First-principles data

At the DFT-r2SCAN level, CoPaUS₄ in P-1 shows a theoretical electronic band gap of 0.22 eV.

At the HSE06+D3 level, Cs2HgSe2 in Pbam shows a theoretical electronic band gap of 2.87 eV. Experimentally, it has an optical gap of 3.0 eV (at an unstated temperature, by diffuse reflectance, on a powder).

At the r²SCAN+D3(BJ)+SOC level, Mg2In4AlZnSn4 in I222 (-1.5% biaxial strain in the (010) plane) shows a theoretical electronic band gap of 0.00 eV.

At the DFT-r2SCAN level, Mg₂(PO₄)(OH)·3H₂O in P2₁/c shows a theoretical electronic band gap of 5.87 eV.